r²SCAN run on Al5 Hf1 Rh1 (P4/mmm) finished: Re(ε) at 633 nm = 3.0, absorptive part ε_2 of the complex permittivity for 633 nm light = 21
r2SCAN shifted to the HSE06 gap run on silver indium sulfide (AgInS2) (R-3m) finished: refractive index perpendicular to the c axis at 589 nm = 2.59, refractive index for 589 nm light polarised parallel to the c-axis = 2.77; vs experimental value: AgInS2 (chalcopyrite, I-42d): refractive index 2.5
r2SCAN+rVV10 with HSE06 band edges run on molybdenum ditelluride (MoTe2) (P-6m2), fluorine-for-tellurium substitution, 2h position, fractional coordinates 1/3, 2/3, 0.08 finished: number of unpaired electrons per defect of charge +1 = 0.00, number of unpaired electrons per defect of charge 0 = 1
GGA-PBEsol run on copper aluminum disulfide (CuAlS2) (Pmn21) finished: volume per atom = 18.2 Å³/atom; vs experimental value: CuAlS2 (I-42d): volume 18.57 Å³/atom (diffraction)